Values from experiment

compound	unit cell volume (measured) [Å³]
Ga3Ho (ε, Cu3Au type, Pm-3m, 4 atoms per cell)	75.53
Tl2Au (I4/mcm, Z = 4, diffraction)	295.2
SrAg (Pnma, Z = 20, diffraction)	1264
K2NaAlF6 (Fm-3m, Z = 4, 295 K, powder X-ray diffraction)	535
PdCoO2 (3R delafossite, R-3m, hexagonal axes, 12 atoms per cell, powder X-ray diffraction)	123.1
CdGa2O4 (spinel, Fd-3m, Z = 8)	633.8
C9H6N2O2S (P-1, Z = 2, 293 K, diffraction)	448.7
ScNi (Pm-3m, 2 atoms per cell, polycrystal, X-ray diffraction)	31.89